Task: estimate the HSE06 result for NaBa3TaO6 (R-3c).
Answer: high-frequency relative permittivity 3.67, optical index n 1.92, double refraction 0.058, reflectance R (hν < Eg) 0.099 and electronic polarizability αe 20.5 Å³ per formula unit

Q: What does HISS give for Sc2PBi (P63/mmc) (at 2 GPa) (remark: without LO-TO splitting)?
A: The highest Γ-point phonon frequency is 312 1/cm.

Task: estimate the r2SCAN result for DyRu₂Zn₂₀ (#227).
Answer: EFG tensor eigenvalue Vzz for Dy 0.00 ×10²¹ V/m², EFG tensor eigenvalue Vzz for Ru -8.49 ×10²¹ V/m², η of the EFG at Ru 0.00, magnitude of the Ru quadrupole coupling constant 94.4 MHz and highest zero-field quadrupole resonance frequency of the Ru nuclei 28.3 MHz

Task: estimate the r2SCAN result for CuAu₄Sn (#47).
Answer: interband ε2 at 0.5 eV 101, interband ε2 at 0.75 eV 74, interband ε2 at 1 eV 44, interband ε2 at 1.25 eV 27, interband ε2 at 1.5 eV 20 and interband ε2 at 2 eV 14

Q: What does optB88-vdW give for Pt at the Be position in zinc-blende BeSe (site fraction 1/27)?
A: The net spin magnetisation per cell is 1.956 μB and the largest local magnetic moment (spin contribution) is 0.760 μB.

Q: What does r2SCAN with HSE06 band edges give for N at the O position in Sr₆Sc₂Al₄O₁₅ (#5) (4c (0.24, 0.3, 0.23))?
A: The ZPL energy for electron capture by the 0 charge state is 3.36 eV.

Q: What does r2SCAN give for Ca2LaScS4 (P2/m)?
A: The interband ε2 at 0.5 eV is 3.0, the interband ε2 at 0.75 eV is 2.3, the interband ε2 at 1 eV is 6.1, the interband ε2 at 1.25 eV is 3.9, the interband ε2 at 1.5 eV is 2.3 and the interband ε2 at 2 eV is 1.5.

Q: What does r2SCAN give for D03 Ta₃W?
A: The net magnetization is 0.00 μB per atom.

Task: estimate the r2SCAN with HSE06's shift result for melt-quenched amorphous Ge₄₈Te₁₄Se₃₈ (at.%) (remark: a learned potential made the glass).
Answer: n (λ = 1550 nm) 3.737

Q: What does r2SCAN give for AgZn₂InS₄ (#121)?
A: The mass density is 4.56 g/cm3, the energy above the convex hull of competing phases is 18 meV atom⁻¹ and the cohesive energy Ec is 3.26 eV atom⁻¹.

Task: estimate the r2SCAN+rVV10 result for C₈HN₄O₂Rb (#14).
Answer: magnitude of the H quadrupole coupling constant 0.232 MHz and highest zero-field quadrupole resonance frequency of the H nuclei 0.181 MHz

Q: What does HSE06 give for BaSrGa2Si2 (Pmm2)?
A: The volume per atom is 25.4 Å³/atom.

Task: estimate the HSE06 result for a disordered solid solution of MgW₀.₉Mo₀.₁O₄ (#13).
Answer: calculated band gap Eg 4.54 eV

Task: estimate the r2SCAN result for Ca₄ScMg₅ (#123).
Answer: net magnetization 0.010 T and degree of spin polarisation at the Fermi energy -1 %

Q: What does r2SCAN give for AgCuOTe (#129)?
A: The nearest-neighbour Cu–O distance is 1.93 angstrom and the nearest-neighbour Ag–Te distance is 2.90 angstrom.

Task: estimate the r2SCAN result for La₂Ni₄ZnGe₃ (#115).
Answer: volume per atom 17.0 Å³/atom

Task: estimate the r2SCAN+rVV10 result for a (102)-oriented surface of KSn₂Br₅ (#140) (outermost layer Sn, subsurface Br).
Answer: outward displacement of the outermost Sn atoms relative to the slab centre -0.49 angstrom

Task: estimate the LDA result for MnNi₇ (#225).
Answer: mean density of states in a window of roughly ±0.2 eV centred on EF 1.439 states/eV per atom, spin polarization near the Fermi level -46.65 % and largest local magnetic moment (spin contribution) 3.038 μB

Task: estimate the PET-OMAD-S (machine-learned potential) result for NaLiTa2S4 (P-3m1).
Answer: lowest zone-center optical phonon frequency (negative if imaginary) 43.11 1/cm

Task: estimate the r2SCAN shifted to the HSE06 gap with spin–orbit coupling result for Yb(BH₄)₂ (#70).
Answer: index of refraction along a at a wavelength of 589 nm 1.98, refractive index for 589 nm light polarised parallel to the b-axis 2.13 and nc(589 nm) 1.99

Q: What does r2SCAN give for HfRh₄Al₃ (#166)?
A: The EFG tensor eigenvalue Vzz for Hf is -2.03 ×10²¹ V/m², the η of the EFG at Hf is 0.00, the magnitude of the Hf quadrupole coupling constant is 166 MHz and the highest zero-field quadrupole resonance frequency of the Hf nuclei is 35.5 MHz.

Q: What does r2SCAN give for GdCoGa₂ (#65)?
A: The √⟨u_a²⟩ of Gd at 298 K is 0.091 angstrom, the rms displacement u_rms of Gd along [010] at T = 298 K is 0.085 angstrom, the Gd c-axis RMS displacement at 298 K is 0.092 angstrom, the √⟨u_a²⟩ of Co at 298 K is 0.087 angstrom, the rms displacement u_rms of Co along [010] at T = 298 K is 0.070 angstrom and the Co c-axis RMS displacement at 298 K is 0.090 angstrom.

Q: What does r2SCAN give for an excess electron self-trapped as a small polaron in RhF₃ (#167)?
A: The E_trap is 0.02 eV, the energy level below the conduction band minimum is 0.29 eV, the lattice deformation energy is 0.27 eV and the activation energy for hopping is 0.02 eV.

Task: estimate the r2SCAN+rVV10 result for Rb₂PuBr₄Cl₂ (#12).
Answer: c-axis electron effective mass 13 mₑ

Q: What does r2SCAN give for Ti₅FeRh₄ (#123)?
A: The interband ε2 at 0.5 eV is 75, the interband ε2 at 0.75 eV is 59, the interband ε2 at 1 eV is 37, the interband ε2 at 1.25 eV is 33, the interband ε2 at 1.5 eV is 27 and the interband ε2 at 2 eV is 18.

Q: What does r2SCAN+rVV10 give for ThTe₂I₂ (#12) (absolute temperature 300 K)?
A: The frequency below which phonons contribute 50% of κL in 100 nm grains is 24 1/cm and the frequency below which phonons contribute 90% of κL in 100 nm grains is 77 1/cm.

Q: What does r2SCAN give for AgBiP₂S₆ (#2)?
A: The volume per atom is 23.1 Å³/atom.
As measured, AgBiP2S6 (P-1) has a volume of 21.67 Å³/atom (293 K, diffraction).

Q: What does r2SCAN with HSE06 band edges give for a vacant Hf site in Hf₃SiO₈ (#121) (4d position, fractional coordinates 0, 0.5, 0.25) (remark: further charges may be stable)?
A: The ZPL energy for electron capture by the -1 charge state is 4.52 eV, the Franck-Condon shift dFC for capture of an electron by a center of charge -1 is 4.25 eV, the avg. phonon energy (e⁻ capture at q = -1) is 27 meV, the lower bound on the Huang–Rhys factor S for electron capture in charge state -1 is 159.6 and the classical electron capture barrier ΔEb (initial charge -1) is 0.00 eV.

Q: What does HSE06 with spin–orbit coupling give for CuSnAsS4 (Imma)?
A: The Sa (undoped, 600 K) is -112 μV K⁻¹, the Sa (undoped, 900 K) is -85 μV K⁻¹, the Seebeck coefficient Sb of the undoped material at 600 K is -102 μV K⁻¹, the Seebeck coefficient Sb of the undoped material at 900 K is -76 μV K⁻¹, the c-axis Seebeck coefficient αc (undoped, T = 600 K) is -518 μV K⁻¹ and the c-axis Seebeck coefficient αc (undoped, T = 900 K) is -347 μV K⁻¹.

Task: estimate the r2SCAN result for MgB₂O₄ (#60).
Answer: energy above the convex hull 69 meV atom⁻¹, cohesive energy Ec 6.33 eV atom⁻¹ and mass density 2.69 g/cm3

Q: What does r2SCAN give for Hf₄Co₂In₄Sn (#10)?
A: The bulk modulus B is 106 GPa.

Task: estimate the r2SCAN result for chalcopyrite ZnSnP2 (I-42d).
Answer: calculated minimum direct energy gap 1.25 eV
Measurements on it find a band gap of 1.45 eV (chalcopyrite, 300 K, direct, undoped).